Computed values

[r2SCAN+rVV10] ReNClF5 (space group P21/m): compression modulus = 16 GPa
[PET-OMAD-S (machine-learned potential)] HfCuGaAl (space group Pmmm): compression modulus = 113 GPa
[DFT-PBEsol] Pd2PtAu (space group P4/mmm): compression modulus = 215 GPa
[DFT-r2SCAN] Ba4Sr2Au (space group C2/m): compression modulus = 11 GPa
[DFT-PBEsol] BiAlS3 (space group P21/m): compression modulus = 43 GPa
[r2SCAN+rVV10] C7H5MgNO5 (space group P21/c): compression modulus = 34 GPa
[r2SCAN+U] KWO(P2O7) (space group P21/c): compression modulus = 39 GPa
[DFT-r2SCAN] Ca2CuIrN2 (space group Pmmm): compression modulus = 115 GPa
[r2SCAN+U] β-calcium chromite: compression modulus = 194 GPa [experimental value: bulk modulus 183 GPa (295 K, synchrotron X-ray diffraction to 16.2 GPa)]
[DFT-r2SCAN] MgZr6Al (space group P4/mmm): compression modulus = 91 GPa
[DFT-r2SCAN] CaAl2SeTe3 (space group P1): compression modulus = 23 GPa
[PET-OMAD-S (machine-learned potential)] AlB2-type magnesium diboride: compression modulus = 153 GPa [experimental value: bulk modulus 155 GPa (hexagonal MgB2 (AlB2 type), powder, 300 K, synchrotron x-ray diffraction in diamond anvil cell)]